Computed values

[DFT-r2SCAN] SrCaSeS (P4mm, no. 99): total magnetic moment per atom = 0.00 μB/atom
[DFT-PBEsol] CaCP2 (R-3m, no. 166) (remark: doubtful): average high-frequency dielectric constant = 9.455, directionally averaged long-wavelength refractive index = 3.075
[GFN1-xTB (tight binding)] 3C-SiC (F-43m), +5.4% shear strain between [001] and [110] (remark: doubtful): electron band mass = 0.43 m₀ [measured: unstrained SiC (zincblende, F-43m): electron mass 0.31 m_e]
[MS2] Ga2AlP3 (I-4m2, no. 119): average volume per atom = 20.6 A^3/atom
[DFT-r2SCAN] calcium dichloride (Fm-3m, no. 225): average volume per atom = 25.1 A^3/atom [measured: CaCl2 (Pnnm): volume 28.09 Å³/atom (diffraction)]
[r²SCAN+rVV10] Na3VSeS3 (Cc): formation energy from the elements = -1.19 eV atom⁻¹
[DFT-PBEsol] AuBaAs (P-6m2, no. 187): density = 8.526 g/cc, average nearest-neighbour interatomic distance = 2.882 Å, unit-cell parameter a = 4.497 Å, c = 4.552 Å, average distance from the Au site to its 3 nearest neighbors = 2.596 Å
[PBEsol+DMFT at 600 K with U = 5.8 eV, paramagnetic] Sr3VHO4 (Pmmm, no. 47), u: 5.8, double counting: following, kelvin: 600: calculated paramagnetic-phase band gap from dynamical mean-field theory = 0.0 eV, max. long-lived local moment mz (DMFT, PM phase) = 1.9 Bohr magnetons, largest instantaneous local magnetic moment along one axis from DMFT = 2.21 Bohr magnetons
[DFT-PBEsol] yttrium hypocarbide (R-3m, no. 166), +3% strain along [0001], no Poisson relaxation (remark: without LO-TO splitting): highest optical phonon frequency at Γ = 393 cm-1
[PET-OMat-S+D3(BJ) (machine-learned potential)] BiSbSe3 (R3m, no. 160), freestanding sheet, thickness of 3 layers: cleavage energy Ecl = 0.38 J/m2
[DFT-PBEsol] Nb3Ir (Pm-3n): D(E) averaged from about 0.2 eV below to about 0.2 eV above EF = 0.658 states/eV per atom
[r²SCAN+U] KCuCrF6 (P4mm, no. 99): maximum local magnetic moment = 2.34 Bohr magnetons, net magnetization = 0.00 T, energy of the lowest non-ferromagnetic order relative to the ferromagnetic state = -46 meV per magnetic atom
[DFT (LDA)] Al3AsSb2 (I-4m2, no. 119) (remark: doubtful): average high-frequency dielectric constant = 11.41, directionally averaged long-wavelength refractive index = 3.378
[DFT-PBEsol] Sr2Rh3Pd (R-3m, no. 166): formation energy from the elements = -0.30 eV atom⁻¹
[r²SCAN+rVV10] Sr2BN2(N3) (R-3m, no. 166): calculated E_gap = 2.35 eV
[DFT-HSE06] NaO3Br (R3m, no. 160): calculated smallest direct gap = 4.862 eV